Compound, Symmetry, Theory, Result, experiment
MgOZr3, Cmcm, r²SCAN, elastic constant C11 248 GPa; elastic constant C12 75.6 GPa; elastic constant C13 67.8 GPa; elastic constant C22 176 GPa; elastic constant C23 54.8 GPa; elastic constant C33 179 GPa, -
IrMgNiSc, F-43m, r²SCAN, elastic constant C11 181 GPa; elastic constant C12 109 GPa; elastic constant C44 80.2 GPa, -
hexagonal indium(III) nitride, -, r²SCAN, elastic constant C11 224 GPa; elastic constant C12 110 GPa; elastic constant C13 91.5 GPa; elastic constant C33 227 GPa; elastic constant C44 50.8 GPa, "C12 = 104 GPa (298 K); InN (P63mc): C11 = 225 GPa (film, grazing-incidence inelastic x-ray scattering), C13 = 108 GPa (film, grazing-incidence inelastic x-ray scattering), C33 = 265 GPa (film, grazing-incidence inelastic x-ray scattering), C44 = 55 GPa (film, grazing-incidence inelastic x-ray scattering)"
Ir3RhSi4, Pm, r²SCAN, elastic constant C46 -1.3 GPa, -